According to r2SCAN, Sr6MgCu2 in Immm has a ΔE_hull of 59 meV per atom, an atomisation energy per atom of 2.25 eV/atom, a total DOS at the Fermi energy of 0.91 per eV per atom, a bare Sommerfeld coefficient of 19.35 mJ/(mol K²) and a calculated density of 3.26 g/cm3. At the PBEsol+DMFT level, the Ti-Ta-Ru-Co compound Ti3TaRu3Co in P4mm shows a γ of 23.080 mJ/(mol K²). At the r2SCAN level, amorphous Fe80B10Co10 (remark: a learned potential made the glass) shows a vibrational entropy at room temperature of 3.27 k_B per atom and a zero-point vibrational energy of 42.5 meV per atom. At the PBEsol+DMFT level, the (110) surface of TaCo2Al in Fm-3m (8.3 Å film) shows a γ of 14.832 mJ/(mol K²). At the r2SCAN level, the Fe-Pt-Cu compound Fe2Pt4Cu3 in C2/m shows a ΔE_hull of 43 meV per atom, an atomisation energy per atom of 5.11 eV/atom, a total DOS at the Fermi energy of 0.40 per eV per atom, a bare Sommerfeld coefficient of 8.46 mJ/(mol K²), a calculated density of 14.81 g/cm3 and a DFT+SOC formation energy of -0.234 eV/atom. At the r²SCAN+rVV10 level, copper gallium telluride (CuGa5Te8) in P-42m shows a phonon contribution to the entropy (T = 50 K) of 98 J/(mol K), a phonon contribution to the entropy (T = 100 K) of 242 J/(mol K), a phonon contribution to the entropy (T = 200 K) of 447 J/(mol K), a phonon contribution to the entropy (T = 298 K) of 577 J/(mol K), a phonon contribution to the entropy (T = 600 K) of 816 J/(mol K) and a phonon contribution to the entropy (T = 1000 K) of 994 J/(mol K). At the r2SCAN level, lanthanum cobalt gold carbide (La2CoAuC) in P4/mmm shows a ΔE_hull of 21 meV per atom, an atomisation energy per atom of 5.20 eV/atom, a total DOS at the Fermi energy of 0.46 per eV per atom, a bare Sommerfeld coefficient of 5.45 mJ/(mol K²), a calculated density of 8.56 g/cm3 and a DFT+SOC formation energy of -0.482 eV/atom. At the r2SCAN level, the Ca-La-In compound Ca5LaIn6 in Cmmm shows a ΔE_hull of 6 meV per atom, an atomisation energy per atom of 2.99 eV/atom, a total DOS at the Fermi energy of 0.47 per eV per atom, a bare Sommerfeld coefficient of 13.3 mJ/(mol K²) and a calculated density of 4.94 g/cm3. At the r2SCAN level, the Y-Cu-Sn compound YCu9Sn2 in P4/mbm shows a ΔE_hull of 19 meV per atom, an atomisation energy per atom of 3.96 eV/atom, a total DOS at the Fermi energy of 0.21 per eV per atom, a bare Sommerfeld coefficient of 6.0 mJ/(mol K²), a calculated density of 8.59 g/cm3 and a DFT+SOC formation energy of -0.153 eV/atom. At the r2SCAN level, Y8GaAs3Se4 in R-3m shows a ΔE_hull of 8 meV per atom, an atomisation energy per atom of 5.25 eV/atom, a total DOS at the Fermi energy of 0.25 per eV per atom, a bare Sommerfeld coefficient of 9.3 mJ/(mol K²) and a calculated density of 5.57 g/cm3. According to r2SCAN, tungsten nickel phosphide (WNiP2) in P63/mmc has a ΔE_hull of 0.0 meV per atom, an atomisation energy per atom of 5.36 eV/atom, a total DOS at the Fermi energy of 0.24 per eV per atom, a bare Sommerfeld coefficient of 2.20 mJ/(mol K²), a calculated density of 9.42 g/cm3 and a DFT+SOC formation energy of -0.488 eV/atom. According to r2SCAN, the Ca-Pt-Zn-Ga compound Ca2PtZn4Ga3 in P-4m2 has a ΔE_hull of 70 meV per atom, an atomisation energy per atom of 2.89 eV/atom, a total DOS at the Fermi energy of 0.42 per eV per atom, a bare Sommerfeld coefficient of 9.9 mJ/(mol K²), a calculated density of 6.63 g/cm3 and a DFT+SOC formation energy of -0.456 eV/atom. According to r²SCAN+rVV10, indium gallium antimonide (InGa2Sb3) in Cc has an isochoric molar heat capacity at 50 K of 59.4 J/(mol K), an isochoric molar heat capacity at 100 K of 106.8 J/(mol K), an isochoric molar heat capacity at 200 K of 136.2 J/(mol K), an isochoric molar heat capacity at 298 K of 143.4 J/(mol K), an isochoric molar heat capacity at 600 K of 148.2 J/(mol K) and an isochoric molar heat capacity at 1000 K of 148.8 J/(mol K). At the r²SCAN+rVV10 level, C5H5ClCuN2O3 in C2/c shows an isochoric molar heat capacity at 50 K of 41 J/(mol K), an isochoric molar heat capacity at 100 K of 90 J/(mol K), an isochoric molar heat capacity at 200 K of 151 J/(mol K), an isochoric molar heat capacity at 298 K of 197 J/(mol K), an isochoric molar heat capacity at 600 K of 292 J/(mol K) and an isochoric molar heat capacity at 1000 K of 348 J/(mol K). According to r2SCAN, Cu5Sn4 with Zn substituted for 6 of the 15 Cu atoms and In for 1 of the 12 Sn atoms (remark: it fails the test of stability) has a relative volume of formation of -2.62 %, a formation energy of 0.0038 eV/atom and an energy with respect to the most stable combination of other phases of 0.0689 eV/atom. At the r2SCAN level, melanothallite (Cu2OCl2) shows an isochoric molar heat capacity at 50 K of 30.0 J/(mol K), an isochoric molar heat capacity at 100 K of 62.5 J/(mol K), an isochoric molar heat capacity at 200 K of 95.5 J/(mol K), an isochoric molar heat capacity at 298 K of 109.0 J/(mol K), an isochoric molar heat capacity at 600 K of 120.0 J/(mol K) and an isochoric molar heat capacity at 1000 K of 123.0 J/(mol K). In the lab, Cu2OCl2 (Fddd) shows a heat capacity of 116.8 J/(mol K) (298 K). At the r2SCAN level, Y2AlGe6 in C2/m shows a ΔE_hull of 50 meV per atom, an atomisation energy per atom of 4.33 eV/atom, a total DOS at the Fermi energy of 0.26 per eV per atom, a bare Sommerfeld coefficient of 5.49 mJ/(mol K²) and a calculated density of 5.84 g/cm3. At the r2SCAN level, the Sc-Ru-Ga compound Sc4Ru3Ga in R-3m shows a ΔE_hull of 7 meV per atom, an atomisation energy per atom of 5.38 eV/atom, a total DOS at the Fermi energy of 0.49 per eV per atom, a bare Sommerfeld coefficient of 9.20 mJ/(mol K²) and a calculated density of 6.84 g/cm3. According to PBEsol+DMFT, a (0001) film of Pt3Zn2 (about 11 Å thick ({111} on the underlying cubic axes), with Ni for the outermost Pt) has a γ of 15.255 mJ/(mol K²). At the r2SCAN level, the Sr-Pt-Sn compound Sr3PtSn3 in C2/m shows a ΔE_hull of 14 meV per atom, an atomisation energy per atom of 3.82 eV/atom, a total DOS at the Fermi energy of 0.33 per eV per atom, a bare Sommerfeld coefficient of 5.53 mJ/(mol K²), a calculated density of 6.37 g/cm3 and a DFT+SOC formation energy of -0.833 eV/atom. According to r2SCAN, chromium vanadium selenide (Cr2V4Se9) in C2/c has a ΔE_hull of 44 meV per atom, an atomisation energy per atom of 4.14 eV/atom, a total DOS at the Fermi energy of 0.31 per eV per atom, a bare Sommerfeld coefficient of 10.9 mJ/(mol K²) and a calculated density of 5.61 g/cm3. According to r2SCAN, Zr3C2S in P63/mmc has a ΔE_hull of 0.0 meV per atom, an atomisation energy per atom of 7.25 eV/atom, a total DOS at the Fermi energy of 0.18 per eV per atom, a bare Sommerfeld coefficient of 2.46 mJ/(mol K²) and a calculated density of 6.19 g/cm3. According to PBEsol+DMFT, chromium carbide (CrC) in Fm-3m (+0.8% biaxial strain in the (110) plane) has a γ of 10.284 mJ/(mol K²). According to r2SCAN, HoAsS in Pnma has a phonon contribution to the entropy (T = 50 K) of 9.3 J/(mol K), a phonon contribution to the entropy (T = 100 K) of 32.4 J/(mol K), a phonon contribution to the entropy (T = 200 K) of 72.0 J/(mol K), a phonon contribution to the entropy (T = 298 K) of 99.0 J/(mol K), a phonon contribution to the entropy (T = 600 K) of 149.4 J/(mol K) and a phonon contribution to the entropy (T = 1000 K) of 187.2 J/(mol K). According to r2SCAN, lithium cerium hafnium nitride (LiCeHf2N4) in Cmcm has a ΔE_hull of 4 meV per atom, an atomisation energy per atom of 6.43 eV/atom, a total DOS at the Fermi energy of 0.21 per eV per atom, a bare Sommerfeld coefficient of 4.00 mJ/(mol K²), a calculated density of 9.72 g/cm3 and a DFT+SOC formation energy of -1.754 eV/atom. According to PBEsol, the Co-Pt-Ni-Al compound CoPtNiAl3 in P4mm has a lowest Γ-point phonon frequency excluding acoustic modes (imaginary reported as negative) of 83.21 1/cm, a directionally averaged linear coefficient of thermal expansion (CTE) at room temperature of 11.80 ×10⁻⁶ K⁻¹, a Grüneisen γ(300 K) of 2.226, a constant-pressure heat capacity (Cp) at room temperature of 138.96 J/(mol K) and a standard entropy at 298.15 K of 166.02 J/(mol K). According to PBEsol+DMFT, Cu4S3O in I-42m (at 7.5 GPa) has a γ of 6.624 mJ/(mol K²). According to r2SCAN, the Mg-Rh-Pt compound MgRh2Pt in Imma has a ΔE_hull of 59 meV per atom, an atomisation energy per atom of 4.96 eV/atom, a total DOS at the Fermi energy of 0.74 per eV per atom, a bare Sommerfeld coefficient of 7.00 mJ/(mol K²), a calculated density of 12.21 g/cm3 and a DFT+SOC formation energy of -0.390 eV/atom. According to PBEsol+DMFT, the Ru-Zn compound RuZn6 in Fm-3m has a γ of 6.867 mJ/(mol K²). According to PBEsol+DMFT, iron nickel silicide (Fe3NiSi4) in R3 (at 5 GPa) has a γ of 33.488 mJ/(mol K²). According to PBEsol+DMFT, the Co-Pd-Ni compound CoPdNi4 in Cmmm has a γ of 161.34 mJ/(mol K²). At the PET-OMAD-S (machine-learned potential) level, ordered Hf0.5Zr0.5C in P4/mmm shows a directionally averaged linear coefficient of thermal expansion (CTE) at room temperature of 5.268 ×10⁻⁶ K⁻¹, a Grüneisen γ(300 K) of 1.397, a constant-pressure heat capacity (Cp) at room temperature of 38.44 J/(mol K) and a standard entropy at 298.15 K of 38.06 J/(mol K).